Calculated properties

At the DFT (LDA) level, δ-TiH2 (Fm-3m) (-4.5% biaxial strain in the (001) plane) shows an average volume per atom of 6.7 Å³/atom. Experimentally, unstrained TiH2 (Fm-3m) has a volume of 7.25 Å³/atom (diffraction).
At the r2SCAN+rVV10 level, Li2CdCl4 (Imma) shows an average volume per atom of 21.1 Å³/atom.
At the DFT-r2SCAN level, hexagonal close-packed Ti (-1.6% biaxial strain in the (0001) plane) shows an average volume per atom of 17.0 Å³/atom. Experimentally, unstrained Ti (P63/mmc) has a volume of 17.66 Å³/atom (diffraction).
At the r2SCAN+U level, orthorhombic VCl2 (#59) shows an average volume per atom of 22.7 Å³/atom.
At the DFT-PBE level, orthorhombic Y2SeTe2 (#38) shows an average volume per atom of 36.2 Å³/atom.
According to DFT-r2SCAN, B1 HfC (+1% biaxial strain in the (110) plane) has an average volume per atom of 12.7 Å³/atom.
At the DFT-r2SCAN level, Li2MgGeS4 (I-4) shows an average volume per atom of 20.9 Å³/atom.
At the DFT (LDA) level, NaTl-type ZnLi shows an average volume per atom of 13.2 Å³/atom. Experimentally, ZnLi (Fd-3m) has a volume of 15.14 Å³/atom (diffraction).
At the DFT-r2SCAN level, monoclinic CrTlBr3 (#15) shows an average volume per atom of 30.2 Å³/atom.
At the r2SCAN+U level, CoMnFeRuO6 (R3) shows an average volume per atom of 10.5 Å³/atom.
At the revPBE+D3(BJ) level, alpha-alane (AlH3) (at 10 GPa) shows an average volume per atom of 6.5 Å³/atom. In the lab, AlH3 (Pnnm) at ambient pressure shows a volume of 9.52 Å³/atom (293 K, diffraction).
At the PET-OMAD-S (machine-learned potential) level, TaW2Mo (F-43m) shows an average volume per atom of 16.0 Å³/atom.
According to r2SCAN+rVV10, orthorhombic MgO2H2 (#26) has an average volume per atom of 8.0 Å³/atom. Experimentally, MgO2H2 (P-3m1) has a volume of 8.20 Å³/atom (diffraction).
According to r2SCAN+rVV10, hexagonal SnMgLi (#194) has an average volume per atom of 20.6 Å³/atom.
According to MACE-MPA-0 (machine-learned potential), antifluorite SnMg2 (#225) (at 2 GPa) has an average volume per atom of 24.9 Å³/atom. As measured, SnMg2 (Fm-3m) at ambient pressure has a volume of 25.80 Å³/atom (diffraction).
According to r2SCAN+rVV10, rhombohedral In2MgSe4 (#166) has an average volume per atom of 27.2 Å³/atom.